According to r2SCAN, tetragonal AgBi2O4 (silver bismuth oxide) [P4/ncc, #130] (T/K = 600) has a lattice contribution to the thermal conductivity parallel to a of 1.8 W/m·K, a κ_lat (b axis) of 1.8 W/m·K and a lattice thermal conductivity along the c axis of 2.4 W/m·K. At the r2SCAN level, tetragonal intermetallic Zr2Ni2AlBi [I-42d, #122] (T/K = 600) shows a lattice contribution to the thermal conductivity of 4.3 W/m·K, a monoisotopic lattice thermal conductivity of 4.3 W/m·K, a lattice thermal conductivity of a polycrystal with 100 nm grains of 3.0 W/m·K, a thermal diffusivity due to phonons of 2.0 mm²/s, a constant-volume heat capacity of 2.16 MJ/(m³ K) and a specific-heat-weighted anharmonic phonon linewidth in percent of frequency of 1.4. At the r2SCAN level, Ba2AuGa4Ge3 [P-4m2] shows an electronic density of states at the Fermi level N(EF) of 0.35 per eV per atom. At the PET-OMAD-S+D3(BJ) (machine-learned potential) level, tetragonal mercury(I) bromide (HgBr) [I4/mmm, #139] shows a volume of 27.5 Å³ per atom. When it is measured, the volume is 30.00 Å³/atom (diffraction). At the r2SCAN level, Ru2BeSi [Fm-3m] shows a formation energy per atom of -0.56 eV per atom. According to PBE, Heusler Ni2HfAl [Fm-3m] has a formation energy per atom of -0.63 eV per atom. Measurements on it find a formation enthalpy of -232.8 kJ/mol (high-temperature direct synthesis calorimetry). At the r2SCAN level, monoclinic RaIr4S8 (radium iridium sulfide) [C2/m, #12] shows a convex hull distance ΔE_hull of 0.0 meV atom⁻¹, an E_coh of 4.95 eV per atom, a density of 8.53 g/cm3 and a formation energy per atom including spin-orbit coupling of -0.823 eV per atom. According to r2SCAN+rVV10 with HSE06 band edges, ML SnSe2 in contact with Al(111) (remark: the sheet didn't stay whole; this method failed a lab check: a barrier's change between two contacts, against spectra) has a barrier height ΦBn of 0.560 eV and a barrier height ΦBp of 0.875 eV. At the r2SCAN+rVV10 level, CaMg3Bi3 [R-3] shows a theoretical SOC-corrected band gap of 0.00 eV. According to r2SCAN+U, InCrO4 [Cmcm] has a band gap pressure coefficient of 19.7 meV/GPa, a theoretical band gap volume deformation potential of -1.50 eV, a theoretical rate of change of the minimum vertical gap with the natural logarithm of volume of -1.47 eV, a logarithmic derivative of the magnetic moment with respect to volume of 0.23 and a bulk modulus of elasticity of 76.2 GPa. According to r2SCAN, tetragonal ordered HgSn0.5Si0.5As2 [I-4, #82] has a total magnetic moment per atom of 0.00 μB per atom. According to r2SCAN, Ba2Cu2Cd2S5 [C2/m] has a S 3p electron count per atom (filled states) of 5.3 and an occupied S 3p band center relative to the valence band maximum of -3.08 eV. According to r2SCAN, LaMgPd2Si2 [P-3m1] has a volume-specific absorption cross-section σ_abs/V of a small sphere in H₂O (400–700 nm) of 25 μm²/μm³ and a volume-specific absorption cross-section σ_abs/V of a small sphere in H₂O (700–1350 nm) of 7.3 μm²/μm³. According to r2SCAN, Lu4NiGa12 [Im-3m] has a real part ε1 of the complex permittivity for 633 nm light of -6.2 and an ε″(633 nm) of 32. At the PET-OMat-S+D3(BJ) (machine-learned potential) level, monoclinic AgBr2Cl2Tl [Cm, #8] shows a volume of 27.4 Å³ per atom. At the r2SCAN+rVV10 level, monoclinic Cs3Y2PaSe6 (cesium yttrium protactinium selenide) [C2/m, #12] shows a formation energy per atom of -1.87 eV per atom. According to r2SCAN+rVV10 with HSE06 band edges, I-42m Cu2CdSnS4(001) on Fm-3m CdF2(110) has a valence band discontinuity ΔEv (positive if higher in the film) of 3.54 eV and a conduction band discontinuity ΔEc (positive if higher in the film) of -0.610 eV. At the r2SCAN level, tetragonal intermetallic MnNi5 [P4/mmm, #123] shows a zz component of the Mn electric-field-gradient tensor in its principal axis system of -2.19 ×10²¹ V/m², a quadrupole asymmetry parameter for manganese of 0.00, a magnitude of the Mn quadrupole coupling constant of 17.5 MHz and a maximum manganese nuclear quadrupole resonance (NQR) frequency of 5.25 MHz. At the r2SCAN level, AgBi3S5 [C2/m] shows an average second-order on-site IFC of Ag atoms of 36 N/m, an average second-order on-site IFC of Bi atoms of 93 N/m and an average second-order on-site IFC of S atoms of 79 N/m. According to PET-OMat-S (machine-learned potential), hexagonal Mo3AlC2 (molybdenum aluminum carbide) [P6_3/mmc, #194] has a second-order elastic constant C44 of 121.3 GPa, a νH of 0.287, a longitudinal sound speed in the polycrystalline material of 6.798 km/s, a transverse sound velocity vt of the polycrystalline aggregate of 3.716 km/s and a Debye characteristic temperature from elastic data of 532.8 K. According to r2SCAN, orthorhombic intermetallic Hf4Ru3Pd [Pmmm, #47] has a formation energy per atom of -0.76 eV per atom. According to r2SCAN+D3(BJ), trigonal GaAlWO6 (gallium aluminum tungsten oxide) [P-31c, #163] (cell parameters taken from InAlWO6) (remark: without LO-TO splitting) has an ω_max(Γ) of 770 cm^-1. According to r2SCAN, trigonal intermetallic PtAg2 [P-3m1, #164] has a volume of 16.3 Å³ per atom. At the r2SCAN+rVV10 shifted to the HSE06 gap level, triclinic C28H34CoN4O12 [P-1, #2] shows a photon energy at which the direct absorption coefficient reaches 1 μm⁻¹ of 3.81 eV, a theoretical onset–gap separation (E_onset − E_gap) of 0.19 eV, an optical absorption coefficient for vertical transitions at a wavelength of 589 nm of 0.00 per μm and an ideal solar cell efficiency η (thickness L = 0.5 μm, direct absorption) of 0.3 %.